According to DFT (r2SCAN), RhSnIrO6 (space group P42nm) has a calculated band gap including spin-orbit coupling of 0.00 eV.
According to hybrid DFT (HSE06), a random solid solution of SrIn1.5Y0.5O4 (space group Pnma) has a calculated band gap including spin-orbit coupling of 3.94 eV and a calculated min. direct gap of 4.09 eV.
According to DFT (r2SCAN), Sc4PtCu2Ag (space group R-3m) has a calculated band gap including spin-orbit coupling of 0.00 eV.
According to DFT (r2SCAN), Ca3Ag2Au2 (space group Cmmm) has a calculated band gap including spin-orbit coupling of 0.00 eV.
According to r²SCAN+rVV10, BiS (space group P-3m1) has a calculated band gap including spin-orbit coupling of 0.00 eV.
At the DFT (r2SCAN) level, CaSc4Pt5 (space group P4/mmm) shows a calculated band gap including spin-orbit coupling of 0.00 eV.
At the HSE06+D3 level, PbSn11S24 (space group R-3) shows a calculated band gap including spin-orbit coupling of 1.71 eV, a density of 4.82 g/cm^3 and an energy above the convex hull of competing phases of 38 meV atom⁻¹.
According to hybrid DFT (HSE06), BiPdIn2S6 (space group P21/m) has a calculated band gap including spin-orbit coupling of 0.00 eV.
According to DFT (r2SCAN), Ba2NiPtN (space group P4/mmm) has a calculated band gap including spin-orbit coupling of 0.00 eV.
At the r²SCAN+rVV10 level, Ba2Sb2Te (space group I4/mmm) shows a calculated band gap including spin-orbit coupling of 0.00 eV.
According to DFT (r2SCAN), Mg3Pd3Sn (space group Cmmm) has a calculated band gap including spin-orbit coupling of 0.00 eV.
At the hybrid DFT (HSE06) level, CaAg2Bi2 (space group Cmcm) shows a calculated band gap including spin-orbit coupling of 0.00 eV.
According to hybrid DFT (HSE06), Ag3Sc7O12 (space group P-31m) has a calculated band gap including spin-orbit coupling of 3.92 eV.
At the DFT (r2SCAN) level, Au2AlBi (space group R-3m) shows a calculated band gap including spin-orbit coupling of 0.00 eV.
According to r²SCAN+rVV10, TiTe2 (space group P63mc) has a calculated band gap including spin-orbit coupling of 0.00 eV. When TiTe2 (P-3m1) is measured, the band gap is 0 eV (metallic, no gap).
According to DFT (r2SCAN), bilayer iridate Sr3Ir2O7 (space group I4/mmm) has a calculated band gap including spin-orbit coupling of 0.00 eV. In the lab, it shows a band gap of 0.1 eV (single crystal, 10 K, rough extrapolation of the optical conductivity onset).